Cu2ZnSnSe4 in I-42m, Mg on Cu's site | r2SCAN with HSE06 band edges | (+/0) level relative to the valence band maximum 0.60 eV | donor ionization energy (+/0) 0.01 eV
Ba$_6$InGaO$_{10}$ in I$\bar{4}$2m | PBEsol | mean atomic volume 17.2 A^3/atom
CaAu3Ga4 in P4/mmm | r2SCAN (remark: metallic, and in good metals electrons carry most of the heat) | B/G ratio 4.29 | longitudinal wave velocity 3.40 km/s | shear wave velocity 1.43 km/s | average sound velocity 1.62 km/s | Debye temp. 178 K | minimum lattice thermal conductivity κ$_{min}$ 0.47 W/m-K
Pt$_4$Zn$_4$Ga$_3$ in Immm | r2SCAN | zz component of the Zn electric-field-gradient tensor in its principal axis system -6.19 ×10²¹ V/m² | η$_Q$(Zn) 0.31 | absolute value of the nuclear quadrupole coupling constant of zinc 18.3 MHz | max. NQR freq. (Zn) 5.38 MHz
monoclinic HfO2 in P21/c, Lu on Hf's site next to Sr on Hf's site | HSE06 (remark: the host may rearrange around Lu_Hf–Sr_Hf(0); the host may rearrange around Sr_Hf(+1)) | binding energy (positive means attraction) for Lu$_{\mathrm{Hf}}$ (q = -1) + Sr$_{\mathrm{Hf}}$ (q = +1) -> (Lu$_{\mathrm{Hf}}$–Sr$_{\mathrm{Hf}}$) (q = 0) 0.80 eV
Hg$_3$Zn$_2$S$_5$ in Imm2 | AM05 (remark: doubtful: the gap is so narrow that the bands may be inverted) | directionally averaged hole effective mass (harmonic mean) 0.123 m_0
CuGa$_5$O$_8$ in F$\bar{4}$3m | r2SCAN | mean atomic volume 10.3 A^3/atom
BaSrMg$_{10}$ in Pmmm | r2SCAN | elastic stiffness constant C$_{44}$ 14.4 GPa | elastic stiffness constant C$_{55}$ 23.4 GPa | elastic stiffness constant C$_{66}$ 24.5 GPa
antifluorite Rb$_2$O | r2SCAN | formation energy -1.06 eV atom⁻¹ [experimental value: formation enthalpy -339 kJ/mol (298 K)]
Ba$_2$Ga$_3$Si in P$\bar{6}$m2 | r2SCAN+SOC | calculated VBM–CBM gap 0.00 eV
Ta2Ni7 in C2/m | SevenNet-l3i5 (machine-learned potential) | arithmetic mean of the Voigt and Reuss shear moduli 71.67 GPa | VRH Young's modulus 194.1 GPa | VRH Poisson's ratio 0.354 | polycrystalline longitudinal elastic wave velocity v$_l$ 5.175 km/s | S-wave velocity of the polycrystalline material 2.459 km/s | Debye temperature from elastic constants 359.5 K
Cs2BaTlSb2 in Pmc21 | r2SCAN+rVV10 | total DOS at the Fermi energy calculated with SOC 0.23 per eV per atom
Na$_4$BiSb$_3$Te$_8$ in R$\bar{3}$m | r2SCAN+rVV10 | mean atomic volume 31.4 A^3/atom
alpha-Sm$_2$S$_3$ | r2SCAN shifted to the HSE06 gap | static refractive index n(0) 2.65 | ε$_{inf}$ 7.02 | n at 589 nm 2.88 | Δn(λ → ∞) 0.035 | Δn(589 nm) 0.042 | direct absorption onset at α = 1 μm⁻¹ 2.06 eV
Sc$_5$Pb$_3$ in P6$_3$/mcm | optB86b-vdW | formation energy -0.51 eV atom⁻¹ [experimental value: formation enthalpy -490.4 kJ/mol (high-temperature direct synthesis calorimetry)]
ScNb$_2$Si$_2$ in P4/mbm | r2SCAN | absolute value of the nuclear quadrupole coupling constant of niobium 10.7 MHz | max. NQR freq. (Nb) 1.68 MHz | zz component of the Si electric-field-gradient tensor in its principal axis system 1.40 ×10²¹ V/m² | η$_Q$(Si) 0.45
CrSnO(BO$_3$) in Pnma | r2SCAN+U shifted to the HSE06 gap | static refractive index n(0) 2.12 | ε$_{inf}$ 4.47 | n at 589 nm 2.19 | Δn(λ → ∞) 0.168 | Δn(589 nm) 0.207 | Abbe no. 19
Sr$_2$Cu$_3$AuGa$_4$ in P$\bar{4}$m2 | r2SCAN | density of states at the Fermi energy 0.43 per eV per atom
Au$_3$Sn$_4$ in C2/m, (100) surface, 7.5 Å thick layer | HSEsol | D(E) averaged from about 0.2 eV below to about 0.2 eV above E$_F$ 0.434 states/eV per atom
C$_{14}$H$_{12}$Br$_2$HgN$_2$O$_4$ in C2/c | r2SCAN+rVV10 | zz component of the N electric-field-gradient tensor in its principal axis system -6.77 ×10²¹ V/m² | η$_Q$(N) 0.21 | absolute value of the nuclear quadrupole coupling constant of nitrogen 3.35 MHz | max. NQR freq. (N) 2.69 MHz | zz component of the Br electric-field-gradient tensor in its principal axis system 41.0 ×10²¹ V/m² | η$_Q$(Br) 0.05
SrHgCl6 in P-1 | r2SCAN+rVV10 | electron density-of-states effective mass 8.0 m_0 | effective DOS N$_c$ (T = 300 K) 5.6e+20 cm^-3 | energy separation to the next conduction band 1.19 eV | hole mass 1.6 m_0 | effective hole mass for density of states calculations 2.9 m_0 | effective density of states at the valence band edge at 300 K 1.2e+20 cm^-3
Ge2STe in R3m, at 6 GPa | LDA | lowest optical phonon frequency at Γ (imaginary shown as negative) -48.73 cm^-1
NiNCl2 in C2/m | r2SCAN+U+rVV10 | in-plane hole mass 1.6 m_0 | effective hole mass for density of states calculations 3.6 m_0 | effective density of states at the valence band edge at 300 K 1.7e+20 cm^-3 | valence-band separation E$_{v1}$ − E$_{v2}$ within the VBM spin channel 0.00 eV | magnitude of the VBM offset between spin channels 0.66 eV
MoWTe$_4$ in P$\bar{3}$m1, 2:2 superlattice | r2SCAN+rVV10 | mean atomic volume 25.7 A^3/atom
NiSi$_2$ in Fm$\bar{3}$m, +3% [110] uniaxial strain | PBEsol | lowest optical phonon frequency at Γ (imaginary shown as negative) 290.4 cm^-1 | electron-phonon mass enhancement parameter λ 0.275 | electron mean free path at 300 K 13.28 nm
Y3Pd4Sn4 in Immm | r2SCAN | average QTAIM charge of Y 1.69 e | average QTAIM charge of Pd -0.84 e | average QTAIM charge of Sn -0.43 e
TiSnWO$_7$ in P2$_1$ | r2SCAN+rVV10 | formation energy -2.52 eV atom⁻¹
BaPtAg in P-6m2 | r2SCAN | total DOS at the Fermi energy calculated with SOC 0.34 per eV per atom
AgCuGa$_2$O$_4$ in P$\bar{6}$m2, antisite Ga on the Cu sublattice | r2SCAN with HSE06 band edges (remark: further charges may be stable) | ZPL position for electron capture by a center of charge +2 1.03 eV | lattice relaxation energy for electron capture by the +2 charge state 0.29 eV | mean phonon energy E$_{ph}$ for capture of an electron by the +2 charge state 67 meV | lower bound on the HR factor for electron capture at charge +2 4.3 | classical barrier for nonradiative electron capture in the +2 charge state 0.47 eV | free-to-bound emission peak (radiative electron capture, initial q = +2) 0.74 eV
C14 HfMn$_2$ in P6$_3$/mmc | PBEsol | a 4.833 angstrom | lattice parameter c 8.030 angstrom [experimental value: a = 4.995, c = 8.213 Å (diffraction)]
KScRu2O6 in P4/mmm, at 3 GPa | r2SCAN | ΔV/V -1.474 %
NaErO$_2$ in C2/c, N replacing O, on the 8f position with (x, y, z) = (0.23, 0.31, 0.71) | HSE06 (remark: 4f levels left out) | (2+/+) level relative to the valence band maximum 0.93 eV | (2+/+) level's depth below the conduction band minimum 4.94 eV | (+/0) level relative to the valence band maximum 1.27 eV | donor ionization energy (+/0) 4.60 eV | acceptor ionization energy (0/-) 2.50 eV | (0/-) level's depth below the conduction band minimum 3.37 eV